BaMnSO (space group P21/m) by hybrid DFT (HSE06) -> formation energy from the elements -2.10 eV per atom
N4PtSr8 (space group R-3m) by r²SCAN+rVV10 -> intraband plasma frequency 0.97 eV, root-mean-square Fermi velocity 2.89 ×10⁵ m/s, ρλ 153 ×10⁻¹⁶ Ω m², minimum plasma frequency 0.69 eV, largest principal value of ωp 1.08 eV, ρλ product along the best axis 123 ×10⁻¹⁶ Ω m²
C5Cl3MnO5Sn (space group P21/c), +1% biaxial strain in the (001) plane by rVV10 -> average volume per atom 19.5 Å3/atom; vs lab value: unstrained C5Cl3MnO5Sn (P21/c): volume = 20.69 Å³/atom (diffraction)
IrRbSe2 (space group P-3m1) by r²SCAN+rVV10 -> electron DOS effective mass 1.4 m0, Nc at room temperature 4.1e+19 per cm³, gap to the next-higher conduction band 1.16 eV, hole effective mass 0.97 m0, valence band DOS mass 4.3 m0, effective density of states in the valence band at room temperature 2.2e+20 per cm³